Simulation summary

niobium gallium carbide MAX phase was studied in DFT (r2SCAN), where its ΔV$_{ZP}$/V$_{static}$ equals 0.45 % of volume, its average atomic volume at room temperature equals 14.57 Å^3/atom, its density at room temperature equals 7.62 g cm⁻³, its static bulk modulus equals 187 GPa, its bulk modulus B at 0 K equals 184 GPa and its bulk modulus B at room temperature equals 181 GPa. Experiment gives Nb2GaC (P63/mmc) a density of 7.73 g/cm³.
Within DFT (r2SCAN), platinum manganese (MnPt) in P4/mmm is found to have a ΔV$_{ZP}$/V$_{static}$ of 0.37 % of volume, an average atomic volume at room temperature of 14.85 Å^3/atom, a density at room temperature of 13.98 g cm⁻³, a static bulk modulus of 179 GPa, a bulk modulus B at 0 K of 176 GPa and a bulk modulus B at room temperature of 171 GPa. Experimentally, it has a volume of 14.66 Å³/atom (diffraction).
V$_{2}$B$_{3}$ in Cmcm was studied in DFT (r2SCAN), where its ΔV$_{ZP}$/V$_{static}$ equals 0.88 % of volume, its average atomic volume at room temperature equals 8.32 Å^3/atom, its density at room temperature equals 5.36 g cm⁻³, its static bulk modulus equals 290 GPa, its bulk modulus B at 0 K equals 282 GPa and its bulk modulus B at room temperature equals 280 GPa. When it is measured, the volume is 8.41 Å³/atom (diffraction).